DFT results

With r²SCAN, we obtain for Al1 Ga3 Pd4 Y2 (P4̄m2) a nearest neighbours (Pd–Ga) of 2.47 Å, a nearest neighbours (Pd–Al) of 2.55 Å and a nearest neighbours (Y–Pd) of 3.12 Å.
With r²SCAN, we obtain for Mg1 Y1 Zn4 (F4̄3m) a calculated band gap of 0.00 eV.
With HSE06, we obtain for La1 Lu1 O3 (Pnma) a calculated least direct gap of 6.40 eV. In the lab, La1 Lu1 O3 (Pnma) shows an optical gap of 5.6 eV (at an unstated temperature, on a single crystal).
Calculations on Bi3 O9 Sb1 Ti1 (P2₁) with r²SCAN yield an electron Frohlich coupling of 3.89, an electron polaron binding of 215 meV, a hole Frohlich coupling of 5.73 and a mean longitudinal polar phonon of 52 meV.
With r2SCAN+U, we obtain for Co1 O3 Rb3 (P6₃/m) a mean spins with what they induce (Co) of 4 μB.
Calculations on BaErCuSe3 (Cmcm) with r²SCAN yield a rms displacement along one axis (Er, 0 K) of 3.5 pm and a rms displacement along one axis (Er, 300 K) of 9.0 pm.
With r2SCAN+rVV10, we obtain for B2 O5 Te1 (C2/c) a field gradient Vzz (Te) of -43.3 ×10²¹ V/m² and a field gradient's asymmetry (Te) of 0.20.
With r²SCAN, we obtain for TiPd2Au2 (C2/m) a quadrupole coupling size (Pd) of 76.9 MHz and a highest NQR line (Pd) of 21.2 MHz.